At the r2SCAN level, Ta3Fe8Pt (No. 160) shows an elastic constant (C11) of 354 GPa, an elastic constant (C12) of 128 GPa, an elastic constant (C13) of 115 GPa, an elastic constant (C33) of 362 GPa, an elastic constant (C44) of 93.1 GPa and an elastic constant (C14) of -23.0 GPa. At the r2SCAN+rVV10 level, the sulvanite-type Cu3TaTe4(100)/orthorhombic Na3AgO2(110) interface shows a shortest distance across of 1.84 Å. According to HSE06, Pb5Te4S (R-3m) has a computed band gap of 1.0 eV. According to DD-RSH-CAM, interstitial H in PtN2S2 (C2/m) has a transition level above valence band (+1/0) of 1.75 eV, a transition level below conduction band (+1/0) of 1.34 eV, a transition level above valence band (0/-1) of 2.29 eV and a transition level below conduction band (0/-1) of 0.80 eV. At the r2SCAN level, ZrMn3P2 (C2/m) shows an electrons per atom (filled shells, Zr 4d) of 3.2, a band centre from the Fermi level (filled shells, Zr 4d) of -2.84 eV, an electrons per atom (filled shells, Mn 3d) of 5.9, a band centre from the Fermi level (filled shells, Mn 3d) of -2.45 eV, an electrons per atom (filled shells, P 3p) of 3.8 and a band centre from the Fermi level (filled shells, P 3p) of -5.09 eV. According to r2SCAN + SOC, Fe2Sn (No. 62) has a magnetic anisotropy constant of 0.83 MJ/m³, a magnetic anisotropy energy of 0.12 meV per magnetic atom, a magnetic anisotropy field of 1.5 T, a magnetic hardness parameter of 0.75, a bound on the energy product of 372 kJ/m³ and a spin magnetisation of 1.37 T. According to r2SCAN, the diamond(001)/YH2 interface has an interface energy of 2.81 J/m². At the r2SCAN level, Ti5NbC3 (No. 12) shows a nearest neighbours (Ti–C) of 2.10 Å and a nearest neighbours (Nb–C) of 2.14 Å. At the r2SCAN+rVV10 level, Ba2MgIn2Bi4 (C2/m) shows a states at the Fermi level of 0.24 per eV per atom. At the r2SCAN level, Sr5Nb4O15 (No. 165) shows a computed band gap of 3.4 eV. Measurements on it find a band gap of 4.04 eV (powder, diffuse reflectance onset). At the r2SCAN+rVV10 level, Ag2HgSnSe2S2 (No. 5) shows an electrons per atom (filled shells, Sn 5p) of 2.0, an electrons per atom (filled shells, Se 4p) of 4.7, a band centre from the valence band top (filled shells, Se 4p) of -2.83 eV, an electrons per atom (filled shells, S 3p) of 4.8 and a band centre from the valence band top (filled shells, S 3p) of -3.19 eV. According to r2SCAN with HSE06 band edges, Sb on Sn's site in MgSn2O3 (Pnma) (site 4c at 0.36 0.25 0.83) has a transition level above valence band (-1/-3) of 1.38 eV and a transition level below conduction band (-1/-3) of 0.24 eV. According to r2SCAN, TaW7 (No. 166) has a unscreened plasma energy of free electrons of 6.40 eV, a sunlight absorbed by an opaque piece of 38 %, a daylight through a 10 nm film of 19 %, a width of hyperbolic range of 0.00 eV and a mean interband ε2 from 800 to 2500 nm of 27. According to r2SCAN, V3Fe (No. 223) has an energy of formation of -0.1 eV/atom. At the PBEsol level, CuGaCl4 (No. 82) (biaxial ε_∥ = +1%, (001) plane) shows a volume of 25 Å³/atom. As measured, unstrained CuGaCl4 (P-42c) has a volume of 24.90 Å³/atom (288 K, diffraction). At the r2SCAN+rVV10 with HSE06 band edges level, monolayer PtSe2 on graphite (remark: this method failed a lab check: a barrier's change between two contacts, against spectra) shows an electron barrier of 0.511 eV and a hole barrier of 1.23 eV.